Simulation summary

PBE+D3(BJ) predicts that a sheet of SbVC2 [R3m] (4 layers) has a cleavage energy Ecl of 0.48 J/m2.

r2SCAN+D4 predicts that C2ONSF [Pnma, No. 62] has a computed smallest valence-to-conduction band separation at the same k-point of 4.71 eV.

PBE gives SiGe [P3m1, No. 156] (pressurized to 3 GPa) a unit-cell parameter a of 3.913 Å, a unit-cell parameter c of 12.84 Å, a mass per unit volume of 3.929 g cm⁻³, a mean nearest-neighbour distance of 2.380 Å, a distance from germanium to the closest atom in its first coordination shell of 2.397 Å and a maximum distance from Ge to its first-shell neighbors of 2.468 Å.

r²SCAN predicts that NaAlGe2O6 [P-4, No. 81] has a cell volume per atom of 15.0 Å^3/atom.

r²SCAN gives CuTaS2 [R3m] a shear modulus of elasticity of 59.5 GPa and a Young's modulus of elasticity of 155 GPa.

PBEsol predicts that L12 trinickel silicide (uniaxial strain ∥ [110]: -2.4%) (remark: doubtful) has an average DOS within approximately ±0.2 eV of the Fermi level of 0.444 states/eV per atom.

PET-OMAD-S (machine-learned potential) gives AlB2-type TaB2 [P6/mmm] a Hill shear modulus of 182.0 GPa, a Hill-averaged Young's modulus of 445.2 GPa, a C11 of 521.3 GPa, a C12 of 123.1 GPa, a C13 of 190.2 GPa and a C33 of 373.2 GPa. In the lab, it shows a shear modulus of 228 GPa (powder) and a Young's modulus of 550 GPa.

PBEsol predicts that Ta2Ni3Si [P63/mmc, No. 194] has a cell volume per atom of 12.6 Å^3/atom.